Calculated properties

| formula | space group | system | functional | result | expt. |
|---|---|---|---|---|---|
| Mn5Si3-type Zr5Si3 | P63/mcm | - | OFR2 | cell length a 7.965 Å; c lattice constant 5.552 Å | a = 7.885, c = 5.558 Å (Mn5Si3 type) |
| Nb3Ge2 | P4/mbm | - | r2SCAN | cell length a 6.851 Å; c lattice constant 3.564 Å | - |
| Ag₂SiO₃ | P2₁2₁2₁ | -1.6% [010] uniaxial strain | r2SCAN | cell length a 4.567 Å; lattice parameter b 6.870 Å; c lattice constant 10.25 Å; calculated density 6.028 g/cm^3; average nearest-neighbour interatomic distance 1.821 Å; distance from silver to the closest atom in its first coordination shell 2.145 Å | Ag2SiO3 (P212121): a = 4.527, b = 7.108, c = 9.959 Å (diffraction, on the paper's own axes); unstrained Ag2SiO3 (orthorhombic, P212121): density = 6.07 g/cm³ |
| P | R3̄m | +1.2% [0001] uniaxial strain | HSE06+D3 | cell length a 8.403 Å; c lattice constant 11.30 Å; calculated density 1.786 g/cm^3; average nearest-neighbour interatomic distance 2.177 Å; distance from phosphorus to the closest atom in its first coordination shell 2.177 Å; longest P–X distance (X = first-shell neighbor) 2.178 Å | unstrained P (white (cubic), I-43m): density = 1.82 g/cm³ |